Laboratory data

## NiZn (β, CsCl type, Pm-3m, Z = 1, high-temperature phase, above 890°)
Measured results
unit cell volume: 25 Å³

## La21Mn8Sn7C12 (Fm-3m, 192 atoms per cell, 295 K, diffraction)
Measured results
unit cell volume: 4690 Å³

## MnCO3 (R-3c, hexagonal axes, Z = 6, single crystal, single-crystal X-ray diffraction)
Measured results
unit cell volume: 309 Å³

## C7H9NO6S (P-1, 48 atoms per cell, 293 K, diffraction)
Measured results
unit cell volume: 464 Å³

## LaBr3 (P63/m, Z = 2, diffraction)
Measured results
unit cell volume: 248 Å³

## Rb2CrF6 (cubic, Fm-3m, 36 atoms per cell)
Measured results
unit cell volume: 616 Å³

## YbTlPd (P-62m, Z = 3, diffraction)
Measured results
unit cell volume: 201 Å³

## NbC (Fm-3m, 8 atoms per cell)
Measured results
unit cell volume: 89 Å³

## CsCdN3O6 (Pm-3, 11 atoms per cell, diffraction)
Measured results
unit cell volume: 157 Å³

## BaBPF10 (P-62m, Z = 3, single crystal, 200 K, single-crystal X-ray diffraction)
Measured results
unit cell volume: 557 Å³

## PtSn4 (orthorhombic PtSn4 type, Ccce, Z = 4, single crystal, 300 K, Ccca setting, single-crystal X-ray diffraction)
Measured results
unit cell volume: 465 Å³

## InRh (Pm-3m, 2 atoms per cell, diffraction)
Measured results
unit cell volume: 33 Å³

## RbY3F10 (P63mc, Z = 4, 293 K, diffraction)
Measured results
unit cell volume: 779 Å³

## Sm2Ti2O7 (cubic pyrochlore, Fd-3m, 88 atoms per cell, powder X-ray diffraction)
Measured results
unit cell volume: 1070 Å³

## K3NiO2 (P43212, Z = 4, X-ray powder diffraction)
Measured results
unit cell volume: 512 Å³

## KPH4C2O6 (P21, Z = 2, 90 K, diffraction)
Measured results
unit cell volume: 302 Å³

## Rb2NaZn2H5C4O14 (P21/c, 56 atoms per cell, diffraction)
Measured results
unit cell volume: 626 Å³

## Cs2AgF4 (I4/mmm, 14 atoms per cell, diffraction)
Measured results
unit cell volume: 298 Å³

## LaNiC2 (Amm2, Z = 2)
Measured results
unit cell volume: 112 Å³

## Fe3Al2(SiO4)3 (almandine, Ia-3d, Z = 8, 100 K)
Measured results
unit cell volume: 1530 Å³

## MnO (rock salt, Fm-3m, Z = 4, 298 K, X-ray diffraction)
Measured results
unit cell volume: 87 Å³

## Co3S4 (linnaeite, Fd-3m, Z = 8)
Measured results
unit cell volume: 832 Å³

## BaSiF6 (R-3m, hexagonal axes, Z = 3)
Measured results
unit cell volume: 313 Å³

## CoC6O4N18H18Cl2 (P3, Z = 1, 298 K, diffraction)
Measured results
unit cell volume: 472 Å³

## ScAs (Fm-3m, 8 atoms per cell, diffraction)
Measured results
unit cell volume: 163 Å³

## Ba10P6SO24 (P-3, Z = 1, diffraction)
Measured results
unit cell volume: 697 Å³

## LuOBr (P4/nmm, 6 atoms per cell)
Measured results
unit cell volume: 118 Å³

## Mn2AlB2 (Cmmm, 10 atoms per cell, powder XRD)
Measured results
unit cell volume: 94 Å³

## LaAsRh (I41md, Z = 4, diffraction)
Measured results
unit cell volume: 262 Å³

## Cr3AsN (I4/mcm, Z = 4, diffraction)
Measured results
unit cell volume: 232 Å³

## Fe2S3O12 (R-3, hexagonal axes, 102 atoms per cell, diffraction)
Measured results
unit cell volume: 1300 Å³

## Au2TlP2 (Cmcm, 20 atoms per cell, X-ray diffraction)
Measured results
unit cell volume: 413 Å³